compound, symmetry, system, method, remark, result, measured
monoclinic Y2Ni2Ir, C2/c, -, r2SCAN, -, "CIELAB lightness L* 80; CIELAB a* -1; CIELAB b* (+ yellow, − blue) 2; C* (CIELAB color) 2", -
hexagonal Ca6GaN5, P6_3/mcm, point defect Li_Ca, r2SCAN with HSE06 band edges, -, "no-phonon line energy for electron trapping by the defect in charge state 0 0.93 eV; lattice reorganization energy λ (e⁻ capture, initial q = 0) 0.40 eV; ⟨ħω⟩ (e⁻ capture, initial q = 0) 50 meV; lower-bound estimate of the Huang–Rhys parameter S for electron trapping in charge state 0 8.0; classical activation energy for non-radiative electron capture by a centre of charge 0 0.17 eV; luminescence peak if a centre of charge 0 captures an electron radiatively 0.53 eV", -
SrScRu2Ge2, P4mm, -, PET-OMAD-S (machine-learned potential), -, cell volume per atom 20.5 Å³/atom, -
hexagonal Sc2Pt12Ge7, P-6, -, r2SCAN, -, ρλ figure of merit along the worst transport axis 34.1 ×10⁻¹⁶ Ω m², -
BaCu4Se4, I4/m, -, r2SCAN, -, Ba 5d partial density of states at the Fermi level per eV per Ba atom 0.15; Cu 3d partial density of states at the Fermi level per eV per Cu atom 0.61; Se 4p partial density of states at the Fermi level per eV per Se atom 1.10, -
monoclinic BaS2F10, C2/c, -, r2SCAN+rVV10, -, averaged Ba self-IFC 96 N/m; averaged S self-IFC 526 N/m; averaged F self-IFC 145 N/m, -
MoRu3Os4, P-6m2, -, r2SCAN, -, magnetic moment 0.00 Bohr magnetons per atom, -
orthorhombic In4Te3, Pnnm, cell and ions relaxed in r2SCAN+rVV10, r2SCANh, -, theoretical energy gap 0.65 eV, band gap = 0.48 eV
monoclinic CsLiCN2, P2/c, point defect V_Cs, r2SCAN with HSE06 band edges, further charges may be stable, acceptor ionization energy (0/-) 0.73 eV; acceptor level (0/-) below E_c 3.28 eV, -
tetragonal Ca2Pd3GaSi4, P-4m2, -, r2SCAN, -, palladium 4d occupation number per atom 9.3; occupied Pd 4d band center relative to the Fermi level -4.13 eV; gallium 4s occupation number per atom 1.1; occupied Ga 4s band center relative to the Fermi level -7.42 eV; gallium 4p occupation number per atom 2.4; occupied Ga 4p band center relative to the Fermi level -4.32 eV, -
trigonal Sr2Mg3ZnP4, P-3m1, -, LAK, -, D_calc 3.19 g/cm^3; energy relative to competing phases 2 meV per atom, -
rhombohedral Ba2Ni3Ir5, R-3m, -, r2SCAN, -, cell volume per atom 17.5 Å³/atom, -